crystal; space group; case; functional; remark; maximum zone-center phonon frequency (no LO-TO splitting) [cm-1]; measured
tetragonal Li₃PTe₄; I4̄2m, #121; -; r2SCAN; without LO-TO splitting; 362; -
ScZr3F15; R-3c; -; r2SCAN; without LO-TO splitting; 640; -
monoclinic Pb₂YSbO₆; C2/c, #15; -; r2SCAN; without LO-TO splitting; 732; -
PbGe2Br6; C2/m; -; PBEsol; "doubtful: it relaxed to a cell whose proportions differ from the given one's by over 8%; without LO-TO splitting"; 215; -
orthorhombic In₂Al₃As₃Bi₂; Imm2, #44; in the In₂Al₃As₃Sb₂ lattice; r2SCAN; without LO-TO splitting; 352; -
MgAlAsSe; R3m; -; PET-OMat-S (machine-learned potential); without LO-TO splitting; 332; -
tetragonal TaZnGaGe; I4̄m2, #119; -; HSE06; without LO-TO splitting; 226; -
hexagonal Ti₂GeN; P6₃/mmc, #194; -; PBEsol; without LO-TO splitting; 606; -
hexagonal ZnTe; P6₄22, #181; biaxially strained by +1.2% in the (112̄0) plane; PBEsol; without LO-TO splitting; 195; unstrained ZnTe (F-43m): highest zone-centre phonon 176.8 cm⁻¹ (inelastic neutron scattering at room temperature)
tetragonal Ca₃SnS₄; P4/mmm, #123; -; r2SCAN; "has imaginary modes; without LO-TO splitting"; 273; -
orthorhombic SrLaAuSe₂S; Cmcm, #63; -; r2SCAN+rVV10; without LO-TO splitting; 246; -
tetragonal CaScGa; P4/nmm, #129; -; HSE06; without LO-TO splitting; 235; -